Calculated properties

Q: What does HSE06@PBE give for SrMg2As2 (P-3m1) (on the lattice of SrCd2As2)?
A: The calculated lowest direct bandgap is 2.223 eV.

Task: estimate the hybrid DFT (HSE06) result for BiAlO3 (I4/mcm).
Answer: calculated lowest direct bandgap 2.715 eV

Q: What does GW (G₀W₀@PBE) give for Al2BAs3 (I-4m2) (-1.5% biaxial strain in the (110) plane)?
A: The calculated lowest direct bandgap is 1.438 eV.

Task: estimate the DFT (PBEsol) result for MgCdZn2O4 (Cm).
Answer: calculated lowest direct bandgap 0.787 eV

Task: estimate the hybrid DFT (HSE06) result for cubic SrF2 (Fm-3m).
Answer: calculated lowest direct bandgap 9.195 eV

In the lab, bulk Si (Fd-3m) shows a smallest direct gap of 3.5 eV (single crystal, approximate).
Q: What does DFT (r2SCAN) give for the (001) facet of silicon (Si) (8.2 Å film, hydrogen-capped)?
A: The calculated lowest direct bandgap is 1.707 eV.

Measurements on unstrained ZnO (zinc blende, F-43m) find a band gap of 3.27 eV.
Task: estimate the DFT (PBEsol) result for zinc-blende ZnO (+2% biaxial strain in the (001) plane, other dimensions held).
Answer: calculated lowest direct bandgap 0.530 eV

Experimentally, unstrained SiC (cubic, F-43m) has a smallest direct gap of 6.0 eV (300 K).
Q: What does DFT (PBEsol) give for 2H-silicon carbide (P63mc) (+2% biaxial strain in the (0001) plane)?
A: The calculated lowest direct bandgap is 3.596 eV.

Task: estimate the hybrid DFT (HSE06) result for BiSbS3 (C2/m) (on the lattice of BiSbSe3).
Answer: calculated lowest direct bandgap 1.633 eV

Q: What does DFT (PBEsol) give for indium tantalate (InTaO4) (P-4m2)?
A: The calculated lowest direct bandgap is 3.053 eV.

Task: estimate the HSE06@PBE result for the (11-20) surface of MgCdS2 (P3m1) (8.2 Å film).
Answer: calculated lowest direct bandgap 3.452 eV

As measured, AgInO2 (3-layer polytype, R-3m) has a smallest direct gap of 3.0 eV (powder, diffuse reflectance).
Task: estimate the HSE06@PBE result for 2H-silver indium oxide.
Answer: calculated lowest direct bandgap 2.539 eV

Q: What does AM05 give for CdZn2Te3 (I-4m2)?
A: The calculated lowest direct bandgap is 1.026 eV.

Q: What does HSE06@PBE give for Ga2AlPAs2 (I-4m2)?
A: The calculated lowest direct bandgap is 2.140 eV.

Q: What does RPBE give for ScAlN2 (P3m1)?
A: The calculated lowest direct bandgap is 3.257 eV.

In experiments on PtS (P42/mmc), the band gap is 0.64 eV (tetragonal, B17, polycrystal, thermal gap, p-type).
Q: What does HSE06@PBE give for cooperite (platinum(II) sulfide)?
A: The calculated lowest direct bandgap is 1.572 eV.